Simulation summary

AuAgBa2O4 in C2/m | r2SCAN+D4 (remark: doubtful) | εs: 16.6
CoV2O10P2 in P2_1/c | r2SCAN+U, with HSE06's ε∞ | εs: 8.9
GaAgGeSe4 in I-4, +1.2% uniaxial strain along [100] | DFT-PBEsol (remark: doubtful) | εs: 12.3
SnHf3O8 in P2 | r2SCANh | εs: 17.8; vs experiment: SnHf3O8 (alloy, Pbcn): static permittivity 13 (dielectric measurement)